{"formula": "cubic Co2Al3Si", "sg": "Pn-3m", "xc": "r2SCAN", "mean linear thermal expansion coefficient at 300 K [10⁻⁶/K]": 9.482, "mean Grüneisen parameter at 300 K": 1.521, "heat capacity at constant pressure at 300 K [J/(mol K)]": 136.80, "entropy at 298.15 K [J/(mol K)]": 148.68}
{"formula": "Ru", "sg": "Fm-3m", "measured": "Ru (P63/mmc): linear thermal expansion coefficient 6.7 10⁻⁶/K (polycrystal, 273 to 373 K), heat capacity 24.1 J/(mol K) (298.15 K, evaluated compilation); Ru (hcp, P63/mmc): standard entropy 28.53 J/(mol K) (298 K)", "xc": "PET-OMAD-S (machine-learned potential)", "mean linear thermal expansion coefficient at 300 K [10⁻⁶/K]": 7.348, "mean Grüneisen parameter at 300 K": 2.471, "heat capacity at constant pressure at 300 K [J/(mol K)]": 23.87, "entropy at 298.15 K [J/(mol K)]": 30.24}
{"formula": "A15 Mo3Ga", "xc": "r2SCAN", "mean linear thermal expansion coefficient at 300 K [10⁻⁶/K]": 6.268, "mean Grüneisen parameter at 300 K": 1.792, "heat capacity at constant pressure at 300 K [J/(mol K)]": 94.28, "entropy at 298.15 K [J/(mol K)]": 112.92}
{"formula": "α-aluminum fluoride (AlF3)", "measured": "heat capacity 17.96 cal/(mol K) (298 K), standard entropy 15.89 cal/(mol K) (α, 298 K)", "xc": "PET-OMAD-S (machine-learned potential)", "mean linear thermal expansion coefficient at 300 K [10⁻⁶/K]": 22.88, "thermal expansion coefficient across the c axis at 300 K [10⁻⁶/K]": 32.89, "thermal expansion coefficient along the c axis at 300 K [10⁻⁶/K]": 2.853, "mean Grüneisen parameter at 300 K": 0.742, "heat capacity at constant pressure at 300 K [J/(mol K)]": 76.64, "entropy at 298.15 K [J/(mol K)]": 70.20}
{"formula": "tetragonal MgAs2", "sg": "I4122", "xc": "r2SCAN", "mean linear thermal expansion coefficient at 300 K [10⁻⁶/K]": 6.790, "mean Grüneisen parameter at 300 K": 0.542, "heat capacity at constant pressure at 300 K [J/(mol K)]": 69.81, "entropy at 298.15 K [J/(mol K)]": 97.92}
{"formula": "Fe3RuAl8", "sg": "Immm", "xc": "r2SCAN", "mean linear thermal expansion coefficient at 300 K [10⁻⁶/K]": 8.123, "mean Grüneisen parameter at 300 K": 1.511, "heat capacity at constant pressure at 300 K [J/(mol K)]": 254.5, "entropy at 298.15 K [J/(mol K)]": 238.2}
{"formula": "magnesium metagermanate ilmenite (MgGeO3)", "measured": "linear thermal expansion coefficient 7.77 10⁻⁶/K (333 K, X-ray powder diffraction), linear thermal expansion coefficient 6.84 10⁻⁶/K (in the basal plane, 315 K, X-ray powder diffraction); MgGeO3 (phase not stated): standard entropy 70.5 J/(mol K) (298 K)", "xc": "r2SCAN", "mean linear thermal expansion coefficient at 300 K [10⁻⁶/K]": 6.854, "thermal expansion coefficient across the c axis at 300 K [10⁻⁶/K]": 6.114, "thermal expansion coefficient along the c axis at 300 K [10⁻⁶/K]": 8.335, "mean Grüneisen parameter at 300 K": 1.296, "heat capacity at constant pressure at 300 K [J/(mol K)]": 88.05, "entropy at 298.15 K [J/(mol K)]": 67.40}
{"formula": "chalcopyrite copper indium telluride (CuInTe2)", "measured": "linear thermal expansion coefficient 7.1 10⁻⁶/K (chalcopyrite, 300 K), standard entropy 180.8 J/(mol K) (298 K, integrated from measured Cp, low-temperature calorimetry)", "xc": "PBEsol", "mean linear thermal expansion coefficient at 300 K [10⁻⁶/K]": 7.584, "mean Grüneisen parameter at 300 K": 0.855, "heat capacity at constant pressure at 300 K [J/(mol K)]": 97.24, "entropy at 298.15 K [J/(mol K)]": 173.44}
{"formula": "monoclinic Cd4As3P5", "sg": "P2", "xc": "PBEsol", "mean linear thermal expansion coefficient at 300 K [10⁻⁶/K]": 7.532, "mean Grüneisen parameter at 300 K": 0.655, "heat capacity at constant pressure at 300 K [J/(mol K)]": 274.2, "entropy at 298.15 K [J/(mol K)]": 405.6}
{"formula": "monoclinic magnesium cyanamide (MgCN2)", "sg": "C2/m", "xc": "r2SCAN", "mean linear thermal expansion coefficient at 300 K [10⁻⁶/K]": 10.47, "mean Grüneisen parameter at 300 K": 1.262, "heat capacity at constant pressure at 300 K [J/(mol K)]": 64.60, "entropy at 298.15 K [J/(mol K)]": 54.52}
{"formula": "PdTe2", "sg": "P-3m1", "measured": "linear thermal expansion coefficient 12 10⁻⁶/K (Cd(OH)2 (C6) type, along a, 293 to 847 K, high-temperature X-ray diffraction), heat capacity 76.6 J/(mol K) (merenskyite, 298.15 K), standard entropy 30.25 cal/(mol K) (CdI2 type, 298.15 K, heat capacity calorimetry)", "xc": "PET-OMAD-S (machine-learned potential)", "mean linear thermal expansion coefficient at 300 K [10⁻⁶/K]": 14.69, "mean Grüneisen parameter at 300 K": 1.946, "heat capacity at constant pressure at 300 K [J/(mol K)]": 74.52, "entropy at 298.15 K [J/(mol K)]": 124.11}
{"formula": "orthorhombic YTiB4", "sg": "Pmmm", "xc": "PET-OMAD-S (machine-learned potential)", "mean linear thermal expansion coefficient at 300 K [10⁻⁶/K]": 5.167, "mean Grüneisen parameter at 300 K": 1.154, "heat capacity at constant pressure at 300 K [J/(mol K)]": 99.00, "entropy at 298.15 K [J/(mol K)]": 74.10}
{"formula": "tetragonal Ni2PdSn", "sg": "P4/mmm", "xc": "PBEsol", "mean linear thermal expansion coefficient at 300 K [10⁻⁶/K]": 12.02, "mean Grüneisen parameter at 300 K": 2.266, "heat capacity at constant pressure at 300 K [J/(mol K)]": 98.36, "entropy at 298.15 K [J/(mol K)]": 135.72}
{"formula": "Y2VAsO8", "sg": "I-4m2", "xc": "r2SCAN", "mean linear thermal expansion coefficient at 300 K [10⁻⁶/K]": 3.842, "mean Grüneisen parameter at 300 K": 0.691, "heat capacity at constant pressure at 300 K [J/(mol K)]": 220.7, "entropy at 298.15 K [J/(mol K)]": 223.9}
{"formula": "B2 InLa", "xc": "r2SCAN", "mean linear thermal expansion coefficient at 300 K [10⁻⁶/K]": 10.17, "mean Grüneisen parameter at 300 K": 1.166, "heat capacity at constant pressure at 300 K [J/(mol K)]": 50.34, "entropy at 298.15 K [J/(mol K)]": 99.98}
{"formula": "YSi", "sg": "P21/m", "xc": "r2SCAN", "mean linear thermal expansion coefficient at 300 K [10⁻⁶/K]": 9.040, "mean Grüneisen parameter at 300 K": 1.436, "heat capacity at constant pressure at 300 K [J/(mol K)]": 46.76, "entropy at 298.15 K [J/(mol K)]": 56.10}